monoclinic TaNbO2Cl4 [C2]
functional: r2SCAN+rVV10
net moment: 0.00 μB/atom

tetragonal ZrNi2Ga5 [I4/mmm]
functional: phonons alone in r2SCAN, at 300 K
mean free path of electrons at 300 K in r2SCAN: 8.4 nm

AgPO3 [P212121], gap: HSE06, wavelength: 1550, thickness: 500
functional: r2SCAN+rVV10 with independent particles and HSE06's gap, at 1550 nm
refractive index at 1550 nm, if that lies below the direct gap: 1.76
birefringence at 1550 nm, if that lies below the direct gap: 0.018

rhombohedral CuTaO3 [R-3c]
functional: HSE06
theoretical least direct gap: 2.14 eV
experimental value: band gap = 2.23 eV (powder, diffuse reflectance)

Ag2HgI4 [P21]
functional: r2SCAN
density: 5.75 g/cm³
energy above competing phases: 23 meV/atom
cohesive energy: 1.92 eV/atom
experimental value: Ag2HgI4 (I-4): density = 6.1 g/cm³ (298 K)

tetragonal Mn2OSe [P4/mmm]
functional: r2SCAN+rVV10
density: 5.46 g/cm³
energy above competing phases: 76 meV/atom
cohesive energy: 4.47 eV/atom

Nb2SnC MAX phase
functional: PET-OMAD, quasi-harmonic to first order (on a structure that the potential relaxed and DFT didn't)
mean linear thermal expansion at 300 K by a learned potential: 7.7 10⁻⁶/K
thermal expansion along a at 300 K by a learned potential: 6.4 10⁻⁶/K
thermal expansion along b at 300 K by a learned potential: 6.4 10⁻⁶/K
thermal expansion along c at 300 K by a learned potential: 10.3 10⁻⁶/K
experimental value: linear thermal expansion coefficient = 7.8 10⁻⁶/K (211 MAX phase, polycrystal, dilatometry), linear thermal expansion coefficient = 6.6 10⁻⁶/K (powder, in the basal plane, 298 to 1073 K, high-temperature X-ray diffraction), linear thermal expansion coefficient = 14.5 10⁻⁶/K (powder, along c, 298 to 1073 K, high-temperature X-ray diffraction)

trigonal BeCdSSe [P3m1], -0.75% equibiaxial strain in (0001)
functional: PBEsol
longitudinal speed of sound in a polycrystal: 4.587 km/s
transverse speed of sound in a polycrystal: 2.349 km/s
elastic Debye temperature: 287.1 K